When Ni4GaAl (C2/m) is calculated with r²SCAN, the ΔH_f is -0.34 eV/atom.

In experiments on Ti2Sr3O5F4 (I4/mmm), the band gap is 3.51 eV (powder, 295 K, diffuse reflectance). We ran GW (G₀W₀@r2SCAN) on Ti2Sr3O5F4 (I4/mmm) and found that its calculated bandgap energy is 3.52 eV.

When AgSeO4 (C2/c) is calculated with HSE, the calculated min. direct gap is 2.88 eV.

We ran r2SCAN+U+rVV10 on Cu2KTeCl8 (P-1) and found that its E above hull is 50 meV atom⁻¹, its ρ is 3.05 g/cm³ and its spin-orbit-corrected formation energy per atom is -0.942 eV/atom.